Computed values

Crystal	Space group	System	Theory	Result	experiment
TbAl2Ge2	P-3m1	-	GGA-PBEsol	cell length a 4.213 Å; cell length c 6.640 Å; mass per unit volume 5.828 g/cm^3; average nearest-neighbor distance 2.613 Å; shortest interatomic distance d_min 2.525 Å	a = 4.238, c = 6.661 Å (diffraction)
InGa2P3	I-4m2	+3% biaxial strain in the (001) plane	r²SCAN	cell length a 4.070 Å; cell length c 16.41 Å; mass per unit volume 4.244 g/cm^3; average nearest-neighbor distance 2.430 Å; minimum first-shell coordination distance d_min of Ga 2.406 Å; maximum first-shell Ga–neighbour separation r_max 2.412 Å	-
AuAg2	C2/m	-	r²SCAN	cell length a 5.068 Å; unit cell dimension b 8.640 Å; cell length c 2.888 Å; mass per unit volume 13.19 g/cm^3; average nearest-neighbor distance 2.880 Å; mean Au–neighbor distance (12 nearest neighbors) 2.905 Å	-
VPt4Si5	P3m1	-	r²SCAN	cell length a 3.933 Å; cell length c 12.03 Å; mass per unit volume 10.02 g/cm^3; average nearest-neighbor distance 2.449 Å; minimum first-shell coordination distance d_min of Pt 2.413 Å; maximum first-shell Pt–neighbour separation r_max 2.798 Å	-
RuO2	P4_2/mnm	-	vdW-DF3-opt2	cell length a 4.487 Å; cell length c 3.116 Å	a = 4.497, c = 3.105 Å (rutile)
Mn2ZrCSi	Cmcm	spins ferromagnetic	r²SCAN	cell length a 3.481 Å; cell length c 6.911 Å; mass per unit volume 6.284 g/cm^3; average nearest-neighbor distance 2.055 Å	-
rhombohedral alite (Ca3SiO5)	-	-	GGA-PBEsol	cell length a 7.091 Å; cell length c 25.06 Å; mass per unit volume 3.127 g/cm^3; average nearest-neighbor distance 1.951 Å; minimum first-shell coordination distance d_min of Ca 2.303 Å; maximum first-shell Ca–neighbour separation r_max 2.468 Å	a = 7.057, c = 24.974 Å (R, single crystal), density 3.02 g/cm³ (hatrurite)
Mg2HgZnS4	P3m1	at 1 GPa	r²SCAN	cell length a 3.973 Å; cell length c 13.06 Å; mass per unit volume 4.118 g/cm^3; average nearest-neighbor distance 2.412 Å; minimum first-shell coordination distance d_min of Hg 2.524 Å; maximum first-shell Hg–neighbour separation r_max 2.526 Å	-
Mg2HfPd9	P4/mmm	In substituting for Mg, 1 in 4	r²SCAN	cell length a 3.961 Å; cell length c 11.90 Å; average nearest-neighbor distance at the 12-coordinate dopant site 2.819 Å; ΔV/V (per-atom volumes) 0.890 %	-
Al2PAs	C2/m	-	r²SCAN	cell length a 13.20 Å; unit cell dimension b 3.679 Å; cell length c 6.377 Å	-
Pb3CdSe4	I4/mmm	at 8 GPa	r²SCAN	cell length a 5.862 Å; cell length c 11.59 Å; mass per unit volume 8.754 g/cm^3; average nearest-neighbor distance 2.839 Å; minimum first-shell coordination distance d_min of Pb 2.897 Å; maximum first-shell Pb–neighbour separation r_max 3.066 Å	-
AgZnPO4	I-4	-1.6% biaxial strain in the (001) plane	r²SCAN	cell length a 5.058 Å; cell length c 7.710 Å; mass per unit volume 4.515 g/cm^3; average nearest-neighbor distance 1.717 Å; minimum first-shell coordination distance d_min of Zn 1.942 Å; maximum first-shell Zn–neighbour separation r_max 1.942 Å	-
MgCd2Zn3O6	P3m1	-	r²SCAN	cell length a 3.334 Å; cell length c 16.45 Å; mass per unit volume 5.678 g/cm^3; average nearest-neighbor distance 1.994 Å	-
VPd5Te	P4/mmm	-1.5% uniaxial strain along [001]	GGA-PBEsol	cell length a 3.904 Å; cell length c 7.509 Å; mass per unit volume 10.31 g/cm^3; average nearest-neighbor distance 2.707 Å; minimum first-shell coordination distance d_min of V 2.712 Å; maximum first-shell V–neighbour separation r_max 2.760 Å	-
MgV5O12	C2	-	HSE	cell length a 9.999 Å; unit cell dimension b 9.033 Å; cell length c 5.779 Å; mass per unit volume 3.202 g/cm^3; average nearest-neighbor distance 1.714 Å; angle between the a and c axes of the conventional cell 110.6 degrees	-
Ca3NSb	P6_3/mmc	-	HSE	cell length a 6.856 Å; cell length c 5.958 Å; mass per unit volume 3.506 g/cm^3; average nearest-neighbor distance 2.556 Å	-
CdHg2Te3	Pm	Bi substituting for Cd (site 1 of 2), 1 in 4	r²SCAN	cell length a 8.116 Å; unit cell dimension b 4.708 Å; cell length c 11.51 Å; average nearest-neighbor distance at the 4-coordinate dopant site 3.047 Å; ΔV/V (per-atom volumes) 3.435 %	-
BaZnO2	Cmcm	+3% biaxial strain in the (010) plane	r²SCAN	cell length a 3.584 Å; unit cell dimension b 11.73 Å; cell length c 6.132 Å; mass per unit volume 6.045 g/cm^3; average nearest-neighbor distance 2.197 Å; minimum first-shell coordination distance d_min of O 1.985 Å	-
Ni2AgIn	P-3m1	Sn substituting for In (6-fold site), 1 in 9	r²SCAN	cell length a 5.093 Å; cell length c 8.741 Å; average nearest-neighbor distance at the 6-coordinate dopant site 2.529 Å; ΔV/V (per-atom volumes) -0.015 %	-
h-YInO3	-	-	B3LYP	cell length a 6.336 Å; cell length c 12.353 Å	a = 6.26, c = 12.249 Å (hexagonal YMnO3 type)
Si3Ge2Sn	I-4m2	at 3 GPa	r²SCAN	cell length a 3.969 Å; cell length c 16.96 Å; mass per unit volume 4.328 g/cm^3; average nearest-neighbor distance 2.408 Å; minimum first-shell coordination distance d_min of Ge 2.389 Å; maximum first-shell Ge–neighbour separation r_max 2.560 Å	-
alpha-Li3BO3	-	-	r²SCAN+D3	cell length a 3.205 Å; unit cell dimension b 9.096 Å; cell length c 8.220 Å; β 100.73 degrees	-
MgCdZnS3	C2	Hg substituting for Cd, 1 in 5	r²SCAN	cell length a 5.621 Å; unit cell dimension b 17.04 Å; cell length c 3.974 Å; average nearest-neighbor distance at the 4-coordinate dopant site 2.556 Å; ΔV/V (per-atom volumes) 0.173 %	-
AuCu4NiSn2	Amm2	-	GGA-PBEsol	cell length a 4.304 Å; unit cell dimension b 5.607 Å; cell length c 9.589 Å; mass per unit volume 10.72 g/cm^3; average nearest-neighbor distance 2.618 Å	-